H
Electron affinity: 73 kJ/mol

He
Electron affinity: no stable anion

Li
Electron affinity: 60 kJ/mol

Be
Electron affinity: no stable anion

B
Electron affinity: 27 kJ/mol

C
Electron affinity: 122 kJ/mol